PET-OMAD-S (machine-learned potential) run on MgZnO2 in P4/mmm finished: directionally averaged linear coefficient of thermal expansion (CTE) at 300 K = 14.22 ×10⁻⁶ K⁻¹, mode-averaged Grüneisen parameter at T = 300 K = 2.106, Cp(300 K) = 82.92 J/(mol K), standard entropy at 298.15 K = 74.88 J/(mol K)
PET-OMAD-S (machine-learned potential) run on copper aluminum telluride (CuAlTe2) in I-42d, No. 122 finished: directionally averaged linear coefficient of thermal expansion (CTE) at 300 K = 6.831 ×10⁻⁶ K⁻¹, mode-averaged Grüneisen parameter at T = 300 K = 0.799, Cp(300 K) = 94.28 J/(mol K), standard entropy at 298.15 K = 154.08 J/(mol K) [measured: linear thermal expansion coefficient 9.13 10⁻⁶/K (chalcopyrite, powder, 298 K, average over directions, (2a+c)/3, X-ray diffraction)]
PET-OMAD-S (machine-learned potential) run on B1 CsCl finished: directionally averaged linear coefficient of thermal expansion (CTE) at 300 K = 44.44 ×10⁻⁶ K⁻¹, mode-averaged Grüneisen parameter at T = 300 K = 1.903, Cp(300 K) = 52.98 J/(mol K), standard entropy at 298.15 K = 105.62 J/(mol K) [measured: CsCl (Pm-3m): linear thermal expansion coefficient 54 10⁻⁶/K (polycrystal, 273 K), Grüneisen parameter 2.04; CsCl (bcc, Pm-3m): heat capacity 52.5 J/(mol K) (298 K); CsCl (cubic, Pm-3m): standard entropy 101.2 J/(mol K) (298 K)]
PET-OMAD-S (machine-learned potential) run on zirconium titanium carbide (ZrTi3C4) in Pm-3m, No. 221 finished: directionally averaged linear coefficient of thermal expansion (CTE) at 300 K = 5.196 ×10⁻⁶ K⁻¹, mode-averaged Grüneisen parameter at T = 300 K = 1.262, Cp(300 K) = 146.72 J/(mol K), standard entropy at 298.15 K = 118.40 J/(mol K)
PET-OMAD-S (machine-learned potential) run on Cd2TeSe in Cm, No. 8 finished: directionally averaged linear coefficient of thermal expansion (CTE) at 300 K = 4.228 ×10⁻⁶ K⁻¹, mode-averaged Grüneisen parameter at T = 300 K = 0.440, Cp(300 K) = 97.08 J/(mol K), standard entropy at 298.15 K = 183.44 J/(mol K)
GGA-PBEsol run on Y-Zn-Hg compound Y2ZnHg in Fm-3m, No. 225 finished: directionally averaged linear coefficient of thermal expansion (CTE) at 300 K = 12.12 ×10⁻⁶ K⁻¹, mode-averaged Grüneisen parameter at T = 300 K = 1.453, Cp(300 K) = 102.00 J/(mol K), standard entropy at 298.15 K = 187.08 J/(mol K)
PET-OMAD-S (machine-learned potential) run on L10 PdAu finished: directionally averaged linear coefficient of thermal expansion (CTE) at 300 K = 12.48 ×10⁻⁶ K⁻¹, mode-averaged Grüneisen parameter at T = 300 K = 2.580, Cp(300 K) = 49.70 J/(mol K), standard entropy at 298.15 K = 79.88 J/(mol K)
GGA-PBEsol run on fcc Pt finished: directionally averaged linear coefficient of thermal expansion (CTE) at 300 K = 8.160 ×10⁻⁶ K⁻¹, mode-averaged Grüneisen parameter at T = 300 K = 2.557, Cp(300 K) = 25.76 J/(mol K), standard entropy at 298.15 K = 40.63 J/(mol K) [measured: linear thermal expansion coefficient 8.8 10⁻⁶/K (293 K), Grüneisen parameter 2.54 (fcc), heat capacity 26.1 J/(mol K), standard entropy 41.6 J/(mol K) (298.15 K, evaluated compilation)]
GGA-PBEsol run on cubic ZnS finished: directionally averaged linear coefficient of thermal expansion (CTE) at 300 K = 6.683 ×10⁻⁶ K⁻¹, mode-averaged Grüneisen parameter at T = 300 K = 0.819, Cp(300 K) = 45.18 J/(mol K), standard entropy at 298.15 K = 58.56 J/(mol K) [measured: linear thermal expansion coefficient 6.7 10⁻⁶/K (cubic), Grüneisen parameter -0.14 (zincblende, low-temperature limit, from thermal expansion), heat capacity 10.8 cal/(mol K) (sphalerite, 298 K), standard entropy 57.7 J/(mol K) (cubic, 298 K)]
PET-OMAD-S (machine-learned potential) run on zirconium vanadium boride (Zr2VB6) in R-3m, No. 166 finished: directionally averaged linear coefficient of thermal expansion (CTE) at 300 K = 5.793 ×10⁻⁶ K⁻¹, mode-averaged Grüneisen parameter at T = 300 K = 1.462, Cp(300 K) = 145.17 J/(mol K), standard entropy at 298.15 K = 108.18 J/(mol K)
GGA-PBEsol run on aluminum indium antimonide (AlInSb2) in P-4m2, No. 115 finished: directionally averaged linear coefficient of thermal expansion (CTE) at 300 K = 4.569 ×10⁻⁶ K⁻¹, mode-averaged Grüneisen parameter at T = 300 K = 0.538, Cp(300 K) = 94.28 J/(mol K), standard entropy at 298.15 K = 155.12 J/(mol K)
GGA-PBEsol run on InSb-I finished: directionally averaged linear coefficient of thermal expansion (CTE) at 300 K = 5.142 ×10⁻⁶ K⁻¹, mode-averaged Grüneisen parameter at T = 300 K = 0.569, Cp(300 K) = 48.50 J/(mol K), standard entropy at 298.15 K = 88.94 J/(mol K) [measured: linear thermal expansion coefficient 4.7 10⁻⁶/K (sphalerite, 300 K), Grüneisen parameter 0.56 (high-temperature value, thermal expansion), heat capacity 49.5 J/(mol K) (298.15 K), standard entropy 87.1 J/(mol K) (cubic, 298 K)]
GGA-PBEsol run on rock-salt RbF in Fm-3m finished: directionally averaged linear coefficient of thermal expansion (CTE) at 300 K = 33.52 ×10⁻⁶ K⁻¹, mode-averaged Grüneisen parameter at T = 300 K = 1.639, Cp(300 K) = 50.46 J/(mol K), standard entropy at 298.15 K = 80.34 J/(mol K) [measured: linear thermal expansion coefficient 27.5 10⁻⁶/K (295 K), Grüneisen parameter 1.4 (NaCl structure, from thermal data), heat capacity 50.7 J/(mol K) (298 K), standard entropy 75.3 J/(mol K) (rock-salt, 298 K)]
GGA-PBEsol run on vanadium iron antimonide (VFeSb) in F-43m, No. 216 finished: directionally averaged linear coefficient of thermal expansion (CTE) at 300 K = 7.357 ×10⁻⁶ K⁻¹, mode-averaged Grüneisen parameter at T = 300 K = 1.647, Cp(300 K) = 68.31 J/(mol K), standard entropy at 298.15 K = 80.61 J/(mol K)
LDA run on rock-salt KI finished: directionally averaged linear coefficient of thermal expansion (CTE) at 300 K = 32.43 ×10⁻⁶ K⁻¹, mode-averaged Grüneisen parameter at T = 300 K = 1.529, Cp(300 K) = 51.28 J/(mol K), standard entropy at 298.15 K = 101.44 J/(mol K) [measured: linear thermal expansion coefficient 42.6 10⁻⁶/K (313 K), Grüneisen parameter 1.47 (NaCl structure, high-temperature limit), heat capacity 52.9 J/(mol K) (298 K), standard entropy 104.35 J/(mol K) (298 K)]
GGA-PBEsol run on zinc-blende GaSb in F-43m finished: directionally averaged linear coefficient of thermal expansion (CTE) at 300 K = 6.477 ×10⁻⁶ K⁻¹, mode-averaged Grüneisen parameter at T = 300 K = 0.730, Cp(300 K) = 47.80 J/(mol K), standard entropy at 298.15 K = 77.32 J/(mol K) [measured: linear thermal expansion coefficient 6.9 10⁻⁶/K (zincblende, 300 K), Grüneisen parameter 0.75 (high-temperature value, thermal expansion), heat capacity 11.6 cal/(mol K) (298 K, calorimetry), standard entropy 76.1 J/(mol K) (298 K)]
GGA-PBEsol run on Ni-Ru-Ga compound NiRu2Ga3 in P-3m1, No. 164 finished: directionally averaged linear coefficient of thermal expansion (CTE) at 300 K = 10.32 ×10⁻⁶ K⁻¹, mode-averaged Grüneisen parameter at T = 300 K = 2.154, Cp(300 K) = 144.24 J/(mol K), standard entropy at 298.15 K = 188.40 J/(mol K)
PET-OMAD-S (machine-learned potential) run on antiperovskite Sr3SnO in Pm-3m finished: directionally averaged linear coefficient of thermal expansion (CTE) at 300 K = 17.90 ×10⁻⁶ K⁻¹, mode-averaged Grüneisen parameter at T = 300 K = 1.675, Cp(300 K) = 122.05 J/(mol K), standard entropy at 298.15 K = 197.35 J/(mol K)
PET-OMAD-S (machine-learned potential) run on zirconium niobium boride (ZrNb2B6) in R-3m, No. 166 finished: directionally averaged linear coefficient of thermal expansion (CTE) at 300 K = 6.529 ×10⁻⁶ K⁻¹, mode-averaged Grüneisen parameter at T = 300 K = 1.691, Cp(300 K) = 149.04 J/(mol K), standard entropy at 298.15 K = 116.55 J/(mol K)
PET-OMAD-S (machine-learned potential) run on rock-salt NbC, at 2.5 gigapascals finished: directionally averaged linear coefficient of thermal expansion (CTE) at 300 K = 9.328 ×10⁻⁶ K⁻¹, mode-averaged Grüneisen parameter at T = 300 K = 2.704, Cp(300 K) = 38.44 J/(mol K), standard entropy at 298.15 K = 40.42 J/(mol K) [measured: NbC (B1, Fm-3m) at ambient pressure: heat capacity 36.8 J/(mol K); NbC (Fm-3m) at ambient pressure: linear thermal expansion coefficient 6.6 10⁻⁶/K (298 K), standard entropy 35.4 J/(mol K) (298 K)]
LDA run on antifluorite Na2Te finished: directionally averaged linear coefficient of thermal expansion (CTE) at 300 K = 24.29 ×10⁻⁶ K⁻¹, mode-averaged Grüneisen parameter at T = 300 K = 1.274, Cp(300 K) = 74.34 J/(mol K), standard entropy at 298.15 K = 121.05 J/(mol K) [measured: heat capacity 77.3 J/(mol K) (C1 type, 298.15 K)]
GGA-PBE run on face-centered cubic Pb finished: directionally averaged linear coefficient of thermal expansion (CTE) at 300 K = 27.18 ×10⁻⁶ K⁻¹, mode-averaged Grüneisen parameter at T = 300 K = 2.458, Cp(300 K) = 26.74 J/(mol K), standard entropy at 298.15 K = 64.15 J/(mol K) [measured: linear thermal expansion coefficient 29.4 10⁻⁶/K (A1 (fcc), 273 to 373 K), Grüneisen parameter 2.73 (fcc), heat capacity 26.1 J/(mol K) (273 K), standard entropy 64.785 J/(mol K) (single crystal, 298.15 K)]
GGA-PBEsol run on L12 Ti3Al finished: directionally averaged linear coefficient of thermal expansion (CTE) at 300 K = 9.356 ×10⁻⁶ K⁻¹, mode-averaged Grüneisen parameter at T = 300 K = 1.391, Cp(300 K) = 94.64 J/(mol K), standard entropy at 298.15 K = 107.44 J/(mol K) [measured: Ti3Al (D0_19, P63/mmc): linear thermal expansion coefficient 12 10⁻⁶/K]
GGA-PBE run on Pd in Fm-3m, No. 225, at 8 gigapascals finished: directionally averaged linear coefficient of thermal expansion (CTE) at 300 K = 9.523 ×10⁻⁶ K⁻¹, mode-averaged Grüneisen parameter at T = 300 K = 2.151, Cp(300 K) = 25.51 J/(mol K), standard entropy at 298.15 K = 35.60 J/(mol K) [measured: Pd (Fm-3m) at ambient pressure: linear thermal expansion coefficient 11.76 10⁻⁶/K (313 K, forged), Grüneisen parameter 2.18 (at normal volume (V/V0 = 1)), standard entropy 37.6 J/(mol K) (298 K); Pd (fcc, Fm-3m) at ambient pressure: heat capacity 26.1 J/(mol K) (298 K)]
GGA-PBEsol run on gray tin (Sn) finished: directionally averaged linear coefficient of thermal expansion (CTE) at 300 K = 5.493 ×10⁻⁶ K⁻¹, mode-averaged Grüneisen parameter at T = 300 K = 0.601, Cp(300 K) = 24.26 J/(mol K), standard entropy at 298.15 K = 44.03 J/(mol K) [measured: linear thermal expansion coefficient 4.7 10⁻⁶/K (295 K, X-ray powder diffraction), heat capacity 25.77 J/(mol K) (grey, 298.15 K), standard entropy 44.1 J/(mol K) (grey, 298 K); Sn (I41/amd): Grüneisen parameter 2.01 (298 K)]
GGA-PBEsol run on xenotime YPO4 in I41/amd finished: directionally averaged linear coefficient of thermal expansion (CTE) at 300 K = 4.630 ×10⁻⁶ K⁻¹, linear thermal expansivity normal to the c-axis at 300 K = 4.338 ×10⁻⁶ K⁻¹, linear expansion coefficient α∥c at 300 K = 5.215 ×10⁻⁶ K⁻¹, mode-averaged Grüneisen parameter at T = 300 K = 0.847, Cp(300 K) = 100.62 J/(mol K), standard entropy at 298.15 K = 93.54 J/(mol K) [measured: linear thermal expansion coefficient 6.2 10⁻⁶/K (zircon, 293 to 1273 K, dilatometer), linear thermal expansion coefficient 5.4 10⁻⁶/K (xenotime, high-temperature XRD), linear thermal expansion coefficient 6 10⁻⁶/K (zircon, along c, 293 to 1293 K, high-temperature XRD), heat capacity 99.24 J/(mol K) (298.15 K, experimental value quoted from Gavrichev et al. 2010), standard entropy 93.84 J/(mol K) (298.15 K, experimental value quoted from Gavrichev et al. 2010)]
GGA-PBEsol run on B2 ZrRu finished: directionally averaged linear coefficient of thermal expansion (CTE) at 300 K = 6.416 ×10⁻⁶ K⁻¹, mode-averaged Grüneisen parameter at T = 300 K = 1.645, Cp(300 K) = 47.94 J/(mol K), standard entropy at 298.15 K = 63.36 J/(mol K)
GGA-PBEsol run on bcc Cr, at 8 gigapascals finished: directionally averaged linear coefficient of thermal expansion (CTE) at 300 K = 5.469 ×10⁻⁶ K⁻¹, mode-averaged Grüneisen parameter at T = 300 K = 1.544, Cp(300 K) = 22.24 J/(mol K), standard entropy at 298.15 K = 21.16 J/(mol K) [measured: Cr (A2 (bcc), Im-3m) at ambient pressure: heat capacity 23.35 J/(mol K) (298 K); Cr (Im-3m) at ambient pressure: linear thermal expansion coefficient 6.2 10⁻⁶/K (298 K, wrought); Cr (bcc, Im-3m) at ambient pressure: Grüneisen parameter 0.94, standard entropy 23.6 J/(mol K) (298 K)]
GGA-PBE run on rock-salt LiH (remark: doubtful) finished: directionally averaged linear coefficient of thermal expansion (CTE) at 300 K = 30.13 ×10⁻⁶ K⁻¹, mode-averaged Grüneisen parameter at T = 300 K = 1.160, Cp(300 K) = 28.22 J/(mol K), standard entropy at 298.15 K = 19.082 J/(mol K) [measured: linear thermal expansion coefficient 42.6 10⁻⁶/K (298 to 373 K), heat capacity 27.9 J/(mol K) (298.15 K), standard entropy 20 J/(mol K) (cubic)]
PET-OMAD-S (machine-learned potential) run on Mo in Im-3m, at 5 GPa finished: directionally averaged linear coefficient of thermal expansion (CTE) at 300 K = 5.137 ×10⁻⁶ K⁻¹, mode-averaged Grüneisen parameter at T = 300 K = 1.680, Cp(300 K) = 23.32 J/(mol K), standard entropy at 298.15 K = 28.27 J/(mol K) [measured: Mo (Im-3m) at ambient pressure: linear thermal expansion coefficient 5 10⁻⁶/K (298 K), Grüneisen parameter 1.58 (at normal volume (V/V0 = 1)), heat capacity 24.1 J/(mol K), standard entropy 28.66 J/(mol K) (298 K)]
GGA-PBEsol run on SrHCl in P4/nmm, No. 129 finished: directionally averaged linear coefficient of thermal expansion (CTE) at 300 K = 19.83 ×10⁻⁶ K⁻¹, mode-averaged Grüneisen parameter at T = 300 K = 1.608, Cp(300 K) = 56.58 J/(mol K), standard entropy at 298.15 K = 77.04 J/(mol K)
GGA-PBEsol run on NaCl-type YAs finished: directionally averaged linear coefficient of thermal expansion (CTE) at 300 K = 10.09 ×10⁻⁶ K⁻¹, mode-averaged Grüneisen parameter at T = 300 K = 1.514, Cp(300 K) = 48.32 J/(mol K), standard entropy at 298.15 K = 67.30 J/(mol K)